When La2CuBi4 intermetallic (No. 115) is calculated with r2SCAN+rVV10, the bulk modulus is 61 GPa. When Ag2BiAsS4 (No. 74) is calculated with r²SCAN, the bulk modulus is 74 GPa. We ran r²SCAN on rhombohedral CsPbF3 and found that its bulk modulus is 33 GPa. When Ca2MnAl2Si3O12(OH) (No. 11) is calculated with r2SCAN+U, the bulk modulus is 128 GPa. When tungsten boride (WB4) (No. 194) is calculated with r²SCAN, the bulk modulus is 305 GPa. Experimentally, WB4 (hexagonal hP10, P63/mmc) has a bulk modulus of 262.5 GPa (single crystal, 295 K, single-crystal X-ray diffraction under pressure to 54 GPa). We ran r2SCAN+rVV10 on cesium holmium sulfide (CsHoS2) (No. 166) and found that its bulk modulus is 49 GPa. We ran r²SCAN on dysprosium cobalt nickel carbide (DyCo3NiC) (No. 191) and found that its bulk modulus is 186 GPa. When lutetium titanium carbide (LuTi3C3) (No. 9) is calculated with SevenNet-l3i5 (machine-learned potential), the bulk modulus is 166 GPa. When C24H24CuN6O8S2 (No. 2) is calculated with r2SCAN+rVV10, the bulk modulus is 28 GPa. When cobalt platinum telluride (Co3PtTe8) (No. 12) is calculated with r2SCAN+rVV10, the bulk modulus is 53 GPa. We ran r2SCAN+rVV10 on La4Bi2Te (I-42d) and found that its bulk modulus is 57 GPa. When MnCo5 intermetallic (No. 65) is calculated with r²SCAN, the bulk modulus is 188 GPa. We ran r2SCAN+rVV10 on rhodium iridium selenide (RhIrSe3) (No. 14) and found that its bulk modulus is 151 GPa. We ran PET-OMat-S (machine-learned potential) on Sr2Au3Pb intermetallic (No. 166) and found that its bulk modulus is 50 GPa. When Sc3Sb2Te (No. 194) is calculated with r2SCAN+rVV10, the bulk modulus is 72 GPa. When Mg3InAsSe3 (No. 160) is calculated with r²SCAN, the bulk modulus is 51 GPa.